crystal; symmetry; system; theory; remark; result; experiment
VFe₄Ge; C2/m, No. 12; -; r²SCAN; -; volume 12.3 Å³/atom; -
InBiO2; R-3m; -; TM; doubtful; density of electronic states g(E) within roughly 0.4 eV on either side of the Fermi level 0.199 states/eV per atom; -
AlSnIrO6; P-31c; -; r2SCAN with spin–orbit coupling; -; "orbital contribution to the Ir magnetic moment with spins oriented along the c axis 0.151 μ_B; m_orb(Ir) for M ∥ [1 −1 0] 0.212 μ_B"; -
SrCrO₃; P4/mbm, No. 127; -; r2SCAN+U; -; "energy above hull (E_hull) 31 meV/atom; crystal density 5.58 g/cm^3"; -
Pd₂As; Cmc2₁, No. 36; -; r²SCAN; -; "intraband plasma frequency Ωp 2.9 eV; r.m.s. band velocity at the Fermi level 0.43 ×10⁶ m/s; logarithmic average phonon frequency ω_log 6.8 meV; λ-weighted rms phonon frequency √⟨ω²⟩ 11 meV; λ⟨(ħω)²⟩ 67 meV²; median phonon energy weighted by α²F(ω)/ω 6.1 meV"; -
La2CuSi; P21/m; -; r²SCAN; -; "magnetisation μ0M 0.031 T; spin polarization P at the Fermi energy -29 %"; -
Ni₃Ga₂In; P4/mmm, No. 123; -; mBEEF; -; density of electronic states g(E) within roughly 0.4 eV on either side of the Fermi level 0.405 states/eV per atom; -
MnPtCoNi5; P4/mmm; -; GGA-PBEsol; -; volume 11.3 Å³/atom; -
tetragonal W₅Si₃; -; -; r²SCAN; -; "reflectance at a wavelength of 450 nm 51 %; reflectance at a wavelength of 550 nm 52 %; reflectance at a wavelength of 633 nm 58 %; reflectance at a wavelength of 650 nm 59 %"; -
ScSi₂; I4/mmm, No. 139; -; GGA-PBEsol; -; volume 16.4 Å³/atom; ScSi2 (P6/mmm): volume 14.97 Å³/atom (diffraction)
BaSr₂SnSe₄; Imma, No. 74; -; r2SCAN+rVV10; -; bulk modulus B0 47 GPa; -
Ti₃NbGe₂C₂; P3m1, No. 156; -; r²SCAN; metallic, and in good metals electrons carry most of the heat; "ratio of bulk to shear moduli (K/G) 1.72; vl 7.09 km/s; transverse acoustic velocity 4.06 km/s; average sound speed v_avg 4.51 km/s; Debye temperature θD 564 K; lower limit of lattice thermal conductivity 1.5 W m-1 K-1"; -
Pt5Ni4; I4/mmm; -; r²SCAN; -; "lattice parameter along the a axis 8.085 Å; unit-cell parameter c 3.703 Å; crystal density 16.61 g/cm^3; average nearest-neighbor distance 2.626 Å; shortest interatomic distance 2.625 Å"; -
MgCo₄(P₂O₇)₄; P1, No. 1; -; r2SCAN+U; -; "elastic constant C24 2.0 GPa; elastic constant C25 6.8 GPa; elastic constant C26 10.4 GPa; elastic constant C34 8.3 GPa; elastic constant C35 12.2 GPa; elastic constant C36 10.3 GPa"; -
Co₂₁Sn₂B₆; Fm-3m, No. 225; double counting: fixed, bands: pbesol, kelvin: 600; PBEsol+DMFT at 600 K with a fixed double counting, paramagnetic; -; "paramagnetic DMFT band gap 0.0 eV; correlation-induced mass enhancement calculated with DMFT 1.74; γ per formula unit (DMFT) 246.2 mJ/(mol K²); maximum single-axis long-lived local moment of the paramagnetic phase from DMFT 0.54 μ_B; maximum DMFT instantaneous local moment √⟨m_z²⟩ 1.58 μ_B"; -
NaAuSiH₆; P1, No. 1; -; r2SCAN+rVV10; -; calculated bandgap energy 3.48 eV; -
RbB3N2H12; P21/c; -; r²SCAN; -; ΔHf -0.41 eV per atom; -
Ti2Co; I4/mcm; -; HSE; -; lowest zone-centre optic mode frequency (negative when imaginary) 148.2 cm-1; -
TiVMo₆; P4/mmm, No. 123; -; r²SCAN; -; "bare Drude plasma energy 7.10 eV; minimum Drude plasma frequency over polarization directions 7.05 eV; lowest plasmon energy 11.15 eV; plasmonic quality factor −ε1/ε2 at 633 nm 0.08; solar absorptance αs (opaque) 33 %; VLT (10 nm film) 15 %"; -
Nd3IrO7; Pm; -; r²SCAN; -; "antiferromagnetic ordering temperature in the absence of 4f moments 15 K; magnetic ordering temperature in the mean-field approximation with 4f moments omitted 43 K; θCW without 4f moments -48 K; spin wave (SW) bandwidth WSW 9.6 meV; maximum magnon velocity 5.3 km/s; slowest spin-wave velocity vsw 2.4 km/s"; -
Rh(111)/YF₃(111) (β-YF3 type); -; -; r2SCAN+rVV10; this method failed a lab check: a work of adhesion's change between two substrates; "ideal work of separation (W_sep) 0.710 J m⁻²; adhesion work (no more than twice the surface energy of the metal) 0.711 J m⁻²; wetting angle 137 degrees"; -
CsAg₅S₃; Pmma, No. 51; -; r²SCAN; -; volume 24.0 Å³/atom; -
RbNbO₃; P4mm, No. 99; -; r2SCAN shifted to the HSE06 gap; -; "direct optical absorption onset E_onset at 1 μm⁻¹ 4.07 eV; calculated E_onset − Eg 1.01 eV; direct optical absorption onset E_onset at 10 μm⁻¹ 4.13 eV; direct-transition absorption coefficient α(589 nm) 0.00 per μm; ideal PCE at 0.5 μm absorber thickness (direct transitions only) 0.0 %"; -
Yb₂CdPb; Fm-3m, No. 225; -; r²SCAN; -; "absorptive part of the interband relative permittivity at 0.5 eV 52; absorptive part of the interband relative permittivity at 0.75 eV 46; absorptive part of the interband relative permittivity at 1 eV 40; absorptive part of the interband relative permittivity at 1.25 eV 32; absorptive part of the interband relative permittivity at 1.5 eV 35; absorptive part of the interband relative permittivity at 2 eV 17"; -